Simulation summary

| Crystal | Symmetry | Case | expt. | Method | Remark | Result |
|---|---|---|---|---|---|---|
| Ag2ZnSiS4 | Pc | holes | - | HSE06 + spin-orbit coupling | - | Seebeck coefficient at 300 K (doping 1e+18 per cm³) 502 μV/K; Seebeck coefficient at 300 K (doping 1e+19 per cm³) 309 μV/K; Seebeck coefficient at 300 K (doping 1e+20 per cm³) 155 μV/K; Seebeck coefficient at 300 K (doping 1e+21 per cm³) 88 μV/K |
| tetragonal NiWZr₂ | P4/mmm | - | - | r²SCAN | - | states at Fermi level with spin-orbit coupling 0.81 per eV per atom; cohesive energy with spin-orbit coupling 5.90 eV/atom |
| P2₁/c GeS₂(001)/I4/mmm Ba₂HfS₄(110) interface | - | - | - | r²SCAN+rVV10 with HSE06 band edges | - | valence offset (film less substrate) -1.22 eV; conduction offset (film less substrate) 0.617 eV |
| tetragonal PbSrCl₄ | I4₁/amd | - | - | r²SCAN+rVV10 shifted to the HSE06 gap | - | onset of direct absorption at 1 per μm 5.37 eV; theoretical onset above band gap 0.34 eV; onset of direct absorption at 10 per μm 5.44 eV; direct absorption at 589 nm 0.00 per μm; efficiency of an ideal solar cell 0.5 μm thick by direct absorption 0.0 % |
| tetragonal Au₂MoMg | P4/mmm | - | - | LDA | - | density of states within about 0.2 eV of the Fermi level 0.492 states/eV per atom; mean Fermi velocity 5.671 10⁵ m/s |
| triclinic SbClF₈ | P1̄ | - | density = 3.28 g/cm³ (single crystal, X-ray density, X-ray diffraction) | r²SCAN+rVV10 | - | energy above hull 0.0 meV/atom; cohesive energy 2.93 eV/atom; density 3.67 g/cm³; formation energy with spin-orbit coupling -1.803 eV/atom |
| rhombohedral Al₂PSb | R3m | - | - | GGA-PBEsol | - | lowest optical phonon at the zone centre (negative if imaginary) 69.22 cm⁻¹; mean lattice thermal conductivity at 300 K 29.05 W/(m K); lattice thermal conductivity across the c axis at 300 K 32.08 W/(m K); lattice thermal conductivity along the c axis at 300 K 22.99 W/(m K); mean lattice thermal conductivity at 300 K with a single isotope of each element 29.55 W/(m K) |
| δ-Al₃Ni₂ | P3̄m1 | absolute temperature 600 K | - | r²SCAN | - | cubic forces at classical thermal displacements percent of harmonic 22; four phonon percent of heat carrying phonons scattering 7; tunnelling percent of conductivity 3 |
| monoclinic LaPbCsO₃ | P2₁/m | - | - | r²SCAN+rVV10 | - | energy above hull 63 meV/atom; cohesive energy 5.11 eV/atom; density 6.98 g/cm³; formation energy with spin-orbit coupling -2.293 eV/atom |
| orthorhombic InMg₂AgSe₄ | Pmn2₁ | (110) surface plane | - | r²SCAN | - | surface ionization energy 6.0 eV |
| tetragonal PdNiLiF₆ | P4₂nm | - | - | r²SCAN+U | - | energy above hull 23 meV/atom; density 4.69 g/cm³ |
| orthorhombic AlScSe₃ | Pnma | - | - | HSE | - | theoretical band gap 2.6 eV |
| tetragonal Pd₃NiSe₄ | P4₂/m | - | - | r²SCAN | - | absorption of a small sphere in water (400 to 700 nm) 15 μm²/μm³; absorption of a small sphere in water (700 to 1350 nm) 3.6 μm²/μm³ |
| Ca2NbN3 | C2/c | (110) surface, 10.8 Å film | - | TPSS | doubtful: it includes the strain energy of another functional's geometry | surface energy 1.2 J/m2 |
| monoclinic potassium metasilicate | P2₁/c | - | volume = 16.80 Å³/atom (diffraction) | rVV10 | - | volume 17 Å³/atom |
| tetragonal germanium disulphide | P4₂/nmc | N dopant on a S site | - | r²SCAN+rVV10 with HSE06 band edges | - | emission width at 300 K (electron capture at charge 0) 0.43 eV |
| Ti₂MgO₄ spinel | Fd3̄m | +1% [001] uniaxial strain | - | LDA | - | density of states within about 0.4 eV of the Fermi level 0.584 states/eV per atom |
| cubic CuW₂₆ | Im3̄m | treated as non-magnetic | - | r²SCAN | - | theoretical band gap 0.0 eV |
| ZnIn2S2TeSe | P1 | - | - | r²SCAN | - | mean electronic relative permittivity 6.627; long-wavelength refractive index (mean over directions) 2.574 |
| film of I4/mcm Ni₂B(101) on Fm3̄m Cu(111), fit 2 | - | - | - | r²SCAN+rVV10 | - | work of separation 3.59 J/m²; shortest distance across 2.06 Å; contact potential 0.00697 eV |
| Ba6YCu3O11 | Cm | - | - | r²SCAN | - | largest spin moment within a sphere 0.50 μB |
| SrPdSb | P63/mmc | - | - | GGA-PBEsol | - | volume 27 Å³/atom |
| tetragonal barium copper sulfide fluoride | P4/nmm | CB electrons | - | r²SCAN + spin-orbit coupling | - | highest power factor over relaxation time (with a coefficient of at least 100 microvolt per K, 900 K) 18 ×10¹⁰ W/(m K² s) |
| amorphous HfO₂ | - | Ag dopant on a Hf site | - | HSE | this method missed its lab check; a learned potential made the glass; only 3 of 6 sites gave a value | standard deviation over sites of the vertical level above valence band (charge -1 to 0) 0.24 eV |
| tetragonal Sn₃Pd₄ | I4/mmm | - | - | r²SCAN | - | width of hyperbolic range 0.00 eV; mean interband ε2 from 800 to 2500 nm 41 |
| monoclinic MnTl₂Cs₂Cl₆ | C2/m | - | - | r²SCAN+U+rVV10 | - | electron mass (at 11° from [101]) 0.64 m_e; electron mass (along b) 0.72 m_e; electron mass (along [10−1]) 1.8 m_e |
| La2Ag2Al3 | C2/m | - | - | r²SCAN | - | interband ε2 (3 eV) 10; interband ε2 (5 eV) 6.9 |
| tetragonal NbZrC₂ | P4/mmm | - | - | r²SCAN | - | formation energy -0.8 eV/atom |
| tetragonal PtIr₃Rh₁₂ | P4/mmm | - | - | r²SCAN | - | mean Bader basin volume (Rh) 13.4 Å³; mean Bader basin volume (Ir) 15.3 Å³; mean Bader basin volume (Pt) 15.9 Å³ |
| InBiV2O8 | I-4m2 | - | - | LDA | - | mean electronic relative permittivity 5.616; long-wavelength refractive index (mean over directions) 2.370; birefringence (extraordinary less ordinary index) 0.248 |
| film of Pnma CoB(001) on Pca2₁ ZrO₂(100) | - | - | - | r²SCAN+rVV10 | this method failed a lab check: work of separation | work of separation 1.75 J/m² |
| ML PtSe₂ in contact with TaS₂ | - | - | - | r²SCAN+rVV10 with HSE06 band edges | this method failed a lab check: a barrier's change between two contacts, against spectra | electron barrier 1.589 eV; hole barrier 0.152 eV |